Computed values

With an estimate of Ce³⁺'s light (PBEsol ΔSCF and a learned potential's force constants, scaled to measurement), we obtain for ordered LiSr0.5Ca0.5Al3N4 (space group P4_2/m, #84) a predicted energy of the 5d–4f luminescence of Ce³⁺ of 2.03 eV. With an estimate of Ce³⁺'s light (PBEsol ΔSCF and a learned potential's force constants, scaled to measurement), we obtain for LaNbO4 (space group I4_1/a, #88) a predicted energy of the 5d–4f luminescence of Ce³⁺ of 3.02 eV. Calculations on BaLuGaO2Se2 (space group Pnma, #62) with an estimate of Ce³⁺'s light (r2SCAN+U ΔSCF and a learned potential's force constants, scaled to measurement) yield a predicted energy of the 5d–4f luminescence of Ce³⁺ of 1.73 eV.